## molybdenite (molybdenum disulfide) [P63/mmc], at 300 K
r2SCAN+rVV10 results
lattice thermal conductivity κL in the a direction: 98 W/m-K
κL,b: 98 W/m-K
κph ∥ c: 2.2 W/m-K
experimental value: thermal conductivity = 50 W/(m K) (in the basal plane, bulk), thermal conductivity = 4.75 W/(m K) (along c, 295 K, time-domain thermoreflectance)

## Cl1 Dy1 O3 Ti1 [C2/m], at 600 K
r²SCAN results
lattice thermal conductivity κL in the a direction: 2.2 W/m-K
κL,b: 3.1 W/m-K
κph ∥ c: 1.4 W/m-K

## Ba2SnSb2 [Cmc21], at 600 K
r2SCAN+rVV10 results
κ_lat: 0.61 W/m-K
phonon thermal conductivity of the isotopically pure crystal: 0.61 W/m-K
lattice thermal conductivity including grain-boundary scattering (100 nm grains): 0.53 W/m-K
lattice thermal diffusivity: 0.56 mm²/s
heat capacity at constant volume (Cv): 1.09 MJ/(m³ K)
anharmonic phonon linewidth as a percentage of phonon frequency (weighted by heat capacity): 4.8

## AlWO4 [C2/m], at 600 K
r2SCAN+U results
κ_lat: 14 W/m-K
phonon thermal conductivity of the isotopically pure crystal: 14 W/m-K
lattice thermal conductivity including grain-boundary scattering (100 nm grains): 9.7 W/m-K
lattice thermal diffusivity: 3.7 mm²/s
heat capacity at constant volume (Cv): 3.75 MJ/(m³ K)
anharmonic phonon linewidth as a percentage of phonon frequency (weighted by heat capacity): 2.2

## O2 Y1 [P-1], at 300 K
r²SCAN results
κ_lat: 5.9 W/m-K
phonon thermal conductivity of the isotopically pure crystal: 5.9 W/m-K
lattice thermal conductivity including grain-boundary scattering (100 nm grains): 4.1 W/m-K
lattice thermal diffusivity: 2.4 mm²/s
heat capacity at constant volume (Cv): 2.46 MJ/(m³ K)
anharmonic phonon linewidth as a percentage of phonon frequency (weighted by heat capacity): 3.6

## Aurivillius-phase lead bismuth niobate [Cmc21], at 300 K
r²SCAN results
lattice thermal conductivity κL in the a direction: 1.0 W/m-K
κL,b: 1.4 W/m-K
κph ∥ c: 1.5 W/m-K

## arsenic pentoxide [P212121], at 600 K
r²SCAN results
lattice thermal conductivity κL in the a direction: 4.0 W/m-K
κL,b: 1.4 W/m-K
κph ∥ c: 1.7 W/m-K

## Ba1 Mn1 Se2 [P21/c], at 300 K
r2SCAN+rVV10 results
lattice thermal conductivity κL in the a direction: 1.7 W/m-K
κL,b: 2.0 W/m-K
κph ∥ c: 1.6 W/m-K

## laitakarite (Bi4Se3) [R-3m], at 300 K
r2SCAN+rVV10 results
remark: metallic, and in good metals electrons carry most of the heat; the lattice part leaves out scattering by electrons, so may be too high
lattice thermal conductivity κL in the a direction: 2.0 W/m-K
κL,b: 2.0 W/m-K
κph ∥ c: 0.58 W/m-K

## S3 Se1 W2 [Pm], at 300 K
r2SCAN+rVV10 results
lattice thermal conductivity κL in the a direction: 85 W/m-K
κL,b: 96 W/m-K
κph ∥ c: 24 W/m-K

## half-Heusler TiPtSn, at 300 K
r²SCAN results
κ_lat: 19 W/m-K
phonon thermal conductivity of the isotopically pure crystal: 19 W/m-K
lattice thermal conductivity including grain-boundary scattering (100 nm grains): 7.9 W/m-K
lattice thermal diffusivity: 9.4 mm²/s
heat capacity at constant volume (Cv): 1.97 MJ/(m³ K)
anharmonic phonon linewidth as a percentage of phonon frequency (weighted by heat capacity): 0.55

## sodium aluminum tungstate [C2/c], at 300 K
r²SCAN results
κ_lat: 1.8 W/m-K
phonon thermal conductivity of the isotopically pure crystal: 1.8 W/m-K
lattice thermal conductivity including grain-boundary scattering (100 nm grains): 1.6 W/m-K
lattice thermal diffusivity: 0.85 mm²/s
heat capacity at constant volume (Cv): 2.16 MJ/(m³ K)
anharmonic phonon linewidth as a percentage of phonon frequency (weighted by heat capacity): 4.0